Simulation summary

Within DFT-HSE06, Co7(TeO3)4Br6 [C2/c] is found to have a maximum absolute local magnetic moment on Co (atomic-sphere integration) of 2.58 μ_B. Within r²SCAN with hybrid band edges, the amorphous Ti0.8Ga0.2O1.9/InGaAs2 interface (remark: a learned potential made the glass; this method failed its lab check) is found to have a conduction band offset (Ti0.8Ga0.2O1.9 relative to InGaAs2) of 1.596 eV and a valence band offset (hole barrier) of 2.717 eV. Within r²SCAN+rVV10, Si4Te3Se [P2/c] is found to have a formation energy from the elements of 0.23 eV atom⁻¹. Zr2WIn [P4/mmm] was studied in DFT-HSE06, where its minimum optical phonon frequency ω_min at the Γ point (imaginary modes negative) equals 117.2 cm⁻¹. the lithium iron cobalt arsenide Li5Fe4Co2As6 [Pmm2] was studied in DFT-r2SCAN, where its calculated direct band gap equals 0.25 eV and its bandgap calculated with spin–orbit coupling (SOC) equals 0.22 eV. PtLi7 [Fm-3m] (+1% biaxial strain in the (001) plane) was studied in MS-B86bl, where its calculated electronic band gap equals 0.00 eV. Within DFT-r2SCAN, the Gd-Ru-Al compound GdRu2Al10 [Cmcm] is found to have a stiffness matrix element C44 of 77.2 GPa, a stiffness matrix element C55 of 77.6 GPa and a stiffness matrix element C66 of 58.3 GPa. clinopyroxene SrMnGe2O6 was studied in r²SCAN+U, where its phonon free energy Fph(50 K) equals 67 meV per atom, its phonon free energy Fph(100 K) equals 65 meV per atom, its phonon free energy Fph(200 K) equals 55 meV per atom, its phonon free energy Fph(298 K) equals 38 meV per atom, its phonon free energy Fph(600 K) equals -51 meV per atom and its phonon free energy Fph(1000 K) equals -225 meV per atom. Within DFT-r2SCAN, Sc2MnZn [P4/mmm] is found to have a shear modulus of 38.6 GPa, a Young's modulus of 98.0 GPa, a ν of 0.27, a calculated density of 4.60 g/cm3, a K of 71.0 GPa and a universal anisotropy index A^U of 2.0. Within DFT-r2SCAN, Y5Sc3Se8 [R-3m] is found to have a PDOS(EF) of yttrium 4d orbitals per eV per atom of Y of 0.72, a PDOS(EF) of scandium 3d orbitals per eV per atom of Sc of 1.23 and a PDOS(EF) of selenium 4p orbitals per eV per atom of Se of 0.071. Within DFT-r2SCAN, WC-type ZrTe is found to have a cell volume per atom of 24.3 Å³/atom. Experimentally, it has a volume of 23.68 Å³/atom (diffraction). Within r²SCAN+rVV10, amorphous Se0.65Ge0.2Ga0.15 (remark: a learned potential made the glass; its conductivities tend to be high) is found to have a minimum thermal conductivity κ_min at room temperature from the Cahill model of 0.31 W/m-K, a Cahill-Pohl minimum thermal conductivity at high temperature of 0.31 W/m-K, a compressional wave velocity of 2.51 km s⁻¹ and a shear wave velocity of 1.39 km s⁻¹. Within DFT-r2SCAN, the silver zinc fluoride AgZnF6 [R-3] is found to have an energy above the convex hull of 2 meV per atom, a cohesive energy (E_coh) of 2.77 eV atom⁻¹ and a calculated density of 4.67 g/cm3. the cesium calcium zinc sulfide Cs2CaZn2S4 [C2/m] was studied in r²SCAN+rVV10, where its conduction-band effective mass equals 0.43 m0. C2H6Ag2N12 [C2/c] was studied in r²SCAN+rVV10, where its energy cost of exfoliation per unit area (ΔE_exf) equals 26.0 meV Å⁻², its exfoliation energy E_exf equals 29 meV per atom, its ionisation energy I of the free-standing layer equals 4.76 eV and its E_vac − E_CBM (monolayer) equals 3.75 eV. Within DFT-PBEsol, W substituting for Ga in D019 Mn3Ga [P63/mmc] (1 in 6) (remark: not the ground state; doubtful) is found to have an average DOS within approximately ±0.4 eV of the Fermi level of 1.201 states/eV per atom, a spin polarization near EF of -4.82 %, a total spin moment ms of the cell of 0.877 μ_B and a highest spin magnetic moment among all atomic sites of 1.665 μ_B. the barium gallium aluminum sulfide BaGaAlS4 [P4/nbm] was studied in r²SCAN+rVV10, where its pressure derivative of the band gap equals 2.6 meV/GPa, its calculated band gap volume deformation potential equals -0.10 eV, its calculated dE_g^dir/d ln V equals -0.59 eV and its K equals 36.6 GPa. the Hf-Ta-Ga compound HfTa3Ga2 [Fmm2] was studied in DFT-r2SCAN (remark: metallic, and in good metals electrons carry most of the heat), where its Pugh's ratio B/G equals 1.51, its longitudinal sound velocity equals 5.00 km s⁻¹, its transverse speed of sound equals 2.96 km s⁻¹, its average sound speed v_avg equals 3.28 km s⁻¹, its characteristic Debye temperature Θ equals 377 K and its minimum lattice thermal conductivity equals 0.91 W/m-K. The (100) surface of Sr-Ag-Al compound SrAg2Al2 [I4/mmm] (8.7 Å thick film) was studied in DFT-r2SCAN, where its average nearest-neighbor distance ⟨dNN⟩ equals 2.731 Å, its slab thickness between the outermost nuclei equals 6.564 Å and its shortest interatomic distance d_min equals 2.542 Å. Within DFT-PBEsol, ordered RbTa0.75Nb0.25O3 [Im-3m] (remark: doubtful) is found to have a hole effective mass (harmonic mean over directions) of 1.406 m0. the magnesium vanadium oxide MgV2O6 [C2/m] (under 16 GPa) was studied in DFT-r2SCAN, where its calculated density equals 4.180 g/cm3, its average nearest-neighbor distance ⟨dNN⟩ equals 1.728 Å, its shortest V–neighbor distance in the first coordination shell equals 1.666 Å, its first-shell V bond distance (max.) equals 2.088 Å and its volume change equals -24.30 %. Y3Zr2NbN6 [C2/m] was studied in DFT-r2SCAN, where its Im ε_inter at ħω = 0.5 eV equals 31, its Im ε_inter at ħω = 0.75 eV equals 35, its Im ε_inter at ħω = 1 eV equals 36, its Im ε_inter at ħω = 1.25 eV equals 19, its Im ε_inter at ħω = 1.5 eV equals 10 and its Im ε_inter at ħω = 2 eV equals 3.3. Within DFT-r2SCAN, the barium uranium zirconium oxide BaUZrO6 [P-31c] is found to have an electron DOS effective mass of 23 m0, an effective conduction band density of states (300 K) of 2.7e+21 cm⁻³, a ΔE to next CB of 0.00 eV, a mh of 2.9 m0, a hole DOS mass mdh of 4.5 m0 and an effective density of states in the valence band at room temperature of 2.4e+20 cm⁻³. the dysprosium hafnium sulfide Dy2HfS5 [Pnma] was studied in DFT-r2SCAN, where its u_rms(Dy) along a at 298 K equals 0.083 Å, its root-mean-square displacement of dysprosium atoms along b at 298 K equals 0.075 Å, its rms displacement of Dy along c at 298 K equals 0.079 Å, its u_rms(Hf) along a at 298 K equals 0.074 Å, its root-mean-square displacement of hafnium atoms along b at 298 K equals 0.070 Å and its rms displacement of Hf along c at 298 K equals 0.070 Å.